Q: What does DFT (r2SCAN) give for the sodium barium rhodium oxide NaBa3RhO6 (R-3c, #167)?
A: The ΔE_hull is 0.0 meV atom⁻¹, the cohesive energy of the solid is 4.90 eV/atom, the DOS at the Fermi level is 0.13 per eV per atom, the band-structure Sommerfeld coefficient γ_band is 3.3 mJ/(mol K²) and the density is 6.00 g/cm^3.

Task: estimate the DFT (r2SCAN) result for the titanium molybdenum antimonide Ti3Mo3Sb2 (R32, #155).
Answer: ΔE_hull 7 meV atom⁻¹, cohesive energy of the solid 4.86 eV/atom, DOS at the Fermi level 0.48 per eV per atom, band-structure Sommerfeld coefficient γ_band 9.04 mJ/(mol K²), density 8.41 g/cm^3 and heat of formation with spin-orbit effects included -0.355 eV/atom

Task: estimate the DFT (r2SCAN) result for MgPdAgGa intermetallic (F-43m, #216).
Answer: ΔE_hull 40 meV atom⁻¹, cohesive energy of the solid 3.29 eV/atom, DOS at the Fermi level 0.29 per eV per atom, band-structure Sommerfeld coefficient γ_band 2.76 mJ/(mol K²) and density 8.09 g/cm^3

Task: estimate the DFT (r2SCAN) result for CuAu5In2 intermetallic (Pbam, #55).
Answer: ΔE_hull 46 meV atom⁻¹, cohesive energy of the solid 3.34 eV/atom, DOS at the Fermi level 0.28 per eV per atom, band-structure Sommerfeld coefficient γ_band 5.20 mJ/(mol K²), density 14.85 g/cm^3 and heat of formation with spin-orbit effects included -0.113 eV/atom

Q: What does PBEsol+DMFT give for Mo2Co5Pt intermetallic (Amm2, #38)?
A: The Sommerfeld coefficient γ is 38.744 mJ/(mol K²).

Q: What does DFT (r2SCAN) give for the yttrium iridium boride YIrB4 (Cmmm, #65)?
A: The ΔE_hull is 49 meV atom⁻¹, the cohesive energy of the solid is 6.66 eV/atom, the DOS at the Fermi level is 0.18 per eV per atom, the band-structure Sommerfeld coefficient γ_band is 2.52 mJ/(mol K²), the density is 8.75 g/cm^3 and the heat of formation with spin-orbit effects included is -0.652 eV/atom.

Q: What does PBEsol+DMFT give for the hafnium titanium telluride Hf2TiTe6 (P-3m1, #164) (-2% biaxial strain in the (0001) plane)?
A: The Sommerfeld coefficient γ is 8.019 mJ/(mol K²).

Q: What does PBEsol+DMFT give for BaCo2As2 (Fmmm)?
A: The Sommerfeld coefficient γ is 21.325 mJ/(mol K²).
Experimentally, BaCo2As2 (I4/mmm) has a Sommerfeld coefficient of 44.4 mJ/(mol K²) (below 10 K, by relaxation calorimetry, on a single crystal).